Computed values

Nb14 Ta1 Zr1 (Cmmm) was studied in DFT-r2SCAN, where its electric field gradient V_zz at Ta equals 3.02 ×10²¹ V/m², its asymmetry parameter η of the Ta EFG tensor equals 0.46, its magnitude of C_Q(Ta) equals 231 MHz and its highest nuclear quadrupole resonance frequency of tantalum equals 48.5 MHz. Sc2VCo3 (R-3m) was studied in DFT-r2SCAN, where its total magnetic moment per atom equals 0.00 μB/atom. Within r2SCAN's bands fitted to HSE06's (with spin-orbit coupling), Cs1 Cu2 Nb1 Te4 (C2) (temperature: 300, bands: hse06, carriers: electrons, doping: 19) is found to have a HSE06+SOC band gap of the bands used of 1.57 eV. HgCd4Te5 (I-4) was studied in DFT-HSE06, where its calculated min. direct gap equals 1.24 eV and its calculated E_g (with SOC) equals 0.93 eV. Experiment gives HgCd4Te5 (alloy, F-43m) a band gap of 1.05 eV (300 K, optical transmission). Within DFT-r2SCAN, Ag4 Au1 (C2/m) is found to have an elastic constant C11 of 171 GPa, an elastic constant C12 of 75.2 GPa, an elastic constant C13 of 89.9 GPa, an elastic constant C22 of 164 GPa, an elastic constant C23 of 95.2 GPa and an elastic constant C33 of 156 GPa. Within DFT-r2SCAN, Al3 Nb1 O6 (P1̄) is found to have a total magnetic moment per atom of 0.00 μB/atom. Within r2SCAN+rVV10, cubic ZrRu(111) grown on corundum-type Mg₄Nb₂O₉(0001) is found to have a shortest interatomic distance across the interface of 2.17 Å and an interface dipole of 2.27 eV. Within DFT-r2SCAN, Ni2 Pr1 Sb2 (P4/nmm) is found to have a free-carrier plasma energy without interband screening of 3.84 eV, a lowest bare plasma energy over all polarisations of 3.38 eV, a lowest plasmon energy of 15.19 eV, a solar absorptance α_s (opaque) of 45 %, a daylight transmittance of a 10 nm film of 27 % and a width of the energy range where the principal components of Re ε differ in sign of 0.00 eV. Within DFT-r2SCAN, Y3Mg3CuGe2 (P-62m) (remark: metallic, and in good metals electrons carry most of the heat) is found to have a K/G of 1.34, a longitudinal sound velocity of 5.52 km/s, a shear wave velocity of 3.37 km/s, an average acoustic velocity of 3.73 km/s, a Debye temperature of 399 K and a minimum lattice thermal conductivity κ_min of 0.88 W/m·K. Within DFT-r2SCAN, Cu1 Ga2 Sc1 (Cmcm) is found to have a ρ × λ (worst axis) of 35.2 ×10⁻¹⁶ Ω m². Within DFT-r2SCAN, iron-57 Mössbauer spectra of Cd1 Co1 F6 Fe1 (P4₂nm) is found to have a Fe isomer shift relative to α-Fe of 1.27 mm/s, a quadrupole splitting (QS) at the Fe site of 2.98 mm/s, an electric field gradient V_zz at Fe of 17.7 ×10²¹ V/m², an asymmetry parameter η of the Fe EFG tensor of 0.27 and an integrated spin magnetisation in the sphere centred on the iron site of 3.44 μ_B. Ba2 Ga3 In5 (P4̄m2) was studied in DFT-r2SCAN, where its real part of the relative permittivity at 633 nm equals -1.0 and its ε_2 at 633 nm equals 26.